First-principles data

DFT (r2SCAN) gives LaIr in P63/mmc a DOS at the Fermi level of 0.35 per eV per atom.
DFT (r2SCAN) predicts that NiPd2Zn in I4/mmm, #139 has a Ni 3d electron count per atom (filled states) of 8.8, an occupied Ni 3d band centre relative to EF of -1.82 eV, a Pd 4d electron count per atom (filled states) of 9.5, an occupied Pd 4d band centre relative to EF of -3.12 eV, a Zn 3d electron count per atom (filled states) of 10 and an occupied Zn 3d band centre relative to EF of -7.19 eV.
r2SCAN+rVV10 gives TbErBr3 in Pbam a D_calc of 5.52 g/cm3 and an energy above the lowest-energy combination of other phases of 24 meV per atom.
DFT (r2SCAN) predicts that a (10-11)-oriented surface of nowackiite (Cu6Zn3As4S12) (Zn termination above As (out of AsS), S (out of ZnS) and AsS, from the bulk band edges) has a conduction band minimum below the vacuum level of 3.82 eV.
DFT (r2SCAN) predicts that Cs2Mo7O22 in C2/c has a bulk modulus of 23 GPa.
When Ba2MnTeO6 (Fm-3m) is measured, the volume is 13.91 Å³/atom (diffraction). HSE12s gives Ba2MnTeO6 in Fm-3m, #225 (remark: not the ground state) a cell volume per atom of 13.7 Å³ per atom.
hybrid DFT (HSE06) gives PbU4O12 in C2/m, #12 a computed VBM–CBM gap of 2.96 eV.
r2SCAN+SOC gives free holes in Ba2Ca2BiAsO in I4mm, #107 (remark: The undoped crystal's own electrons and holes change the coefficient by 10 μV/K or more up to 10¹⁹ per cm³ at 600 K and up to 10¹⁹ at 900 K, and the second set's often at heavier doping and lower temperature too. Those values hang on the gap, and on giving electrons and holes the same relaxation time. r2SCAN usually makes a gap too narrow. HSE06 gives these bands a gap of 0.39 eV) a (PF/τ)_max (300 K) of 4.1 ×10¹⁰ W/(m K² s), a (PF/τ)_max (600 K) of 9.0 ×10¹⁰ W/(m K² s) and a (PF/τ)_max (900 K) of 12 ×10¹⁰ W/(m K² s).